Simulation summary

| crystal | symmetry | system | method | result | measured |
|---|---|---|---|---|---|
| cubic boron arsenide (BAs) | - | - | PBE | directionally averaged linear coefficient of thermal expansion (CTE) at 300 K 4.346 ppm/K; mean Gruneisen parameter ⟨γ⟩ (300 K) 0.836; isobaric heat capacity C<sub>p</sub> at T = 300 K 34.82 J/(mol K); entropy at 298.15 K 31.90 J/(mol K) | linear thermal expansion coefficient 3.85 10⁻⁶/K (zinc blende, 298 K, temperature-dependent X-ray diffraction), Grüneisen parameter 0.82 (cubic), heat capacity 34.98 J/(mol K) (300 K, handbook value), standard entropy 31.5 J/(mol K) (298 K) |
| PtTaSi | Pnma, orthorhombic | - | PBEsol, quasi-harmonic to first order, at constant pressure, with the electrons' part, if any | isobaric heat capacity C<sub>p</sub> at 300 K (PBEsol) 70.2 J/(mol K) | - |
| Co<sub>4</sub>GdB<sub>4</sub> | P4<sub>2</sub>/nmc, tetragonal | - | PBEsol, quasi-harmonic to first order, at constant pressure, with the electrons' part, if any | isobaric heat capacity C<sub>p</sub> at 300 K (PBEsol) 180.9 J/(mol K) | - |
| Sn<sub>6</sub>YLa | Fm-3m, cubic | - | PBEsol | directionally averaged linear coefficient of thermal expansion (CTE) at 300 K 17.90 ppm/K; mean Gruneisen parameter ⟨γ⟩ (300 K) 2.150; isobaric heat capacity C<sub>p</sub> at T = 300 K 206.16 J/(mol K); entropy at 298.15 K 383.12 J/(mol K) | - |
| γ-magnesium silver antimonide (MgAgSb) | - | at 6 GPa | PET-OMAD-S (machine-learned potential) | lowest zone-center optical phonon frequency (negative if imaginary) 159.3 cm-1; directionally averaged linear coefficient of thermal expansion (CTE) at 300 K 13.65 ppm/K; mean Gruneisen parameter ⟨γ⟩ (300 K) 1.955; isobaric heat capacity C<sub>p</sub> at T = 300 K 72.78 J/(mol K); entropy at 298.15 K 110.79 J/(mol K) | MgAgSb (F-43m) at ambient pressure: linear thermal expansion coefficient 21 10⁻⁶/K (300 to 693 K, high-temperature powder X-ray diffraction) |
| B<sub>4</sub>As<sub>3</sub>N | P-43m, cubic | - | PET-OMAD-S (machine-learned potential) | directionally averaged linear coefficient of thermal expansion (CTE) at 300 K 4.438 ppm/K; mean Gruneisen parameter ⟨γ⟩ (300 K) 0.958; isobaric heat capacity C<sub>p</sub> at T = 300 K 132.72 J/(mol K); entropy at 298.15 K 112.72 J/(mol K) | - |
| FeVO4 | Cc | - | a learned potential, harmonic, at constant volume, on a structure that the potential relaxed and DFT didn't | harmonic vibrational heat capacity at T = 298 K using a machine-learning force field (MLFF) 109.8 J/(mol K) | - |
| PbTlLi<sub>2</sub> | Fm-3m, cubic | temperature: 300 | PET-OMAD, anharmonic (SCPH), at 300 K, on a structure that the potential relaxed and DFT didn't | volume at 300 K from SCPH with a machine-learned potential 21.51 Å³/atom; vibrational entropy at 300 K by SCPH in a learned potential 170.8 J/(mol K) | - |
| InSbSe<sub>2</sub> | R3m, rhombohedral | - | a learned potential, harmonic, on a structure that the potential relaxed and DFT didn't | MLIP ratio of the top to the bottom of the first phonon gap (1 if gapless) 1; MLIP zero-point energy E<sub>ZPE</sub> 16.7 meV per atom; vibrational entropy at 298 K from a machine-learning potential 195.6 J/(mol K) | - |
| potassium graphite (KC8) | P6/mmm, hexagonal | - | PBEsol, harmonic, at constant volume | constant-volume heat capacity at 298 K (PBEsol, harmonic approximation) 98.1 J/(mol K) | - |
| ordered ZnSe<sub>0.5</sub>Te<sub>0.5</sub> | R3m, rhombohedral | - | PBEsol | entropy at 298.15 K 77.10 J/(mol K) | - |
| B2 ruthenium aluminide (RuAl) | Pm-3m, cubic | - | PET-OMAD-S (machine-learned potential) | directionally averaged linear coefficient of thermal expansion (CTE) at 300 K 8.258 ppm/K; mean Gruneisen parameter ⟨γ⟩ (300 K) 1.810; isobaric heat capacity C<sub>p</sub> at T = 300 K 44.98 J/(mol K); entropy at 298.15 K 51.18 J/(mol K) | - |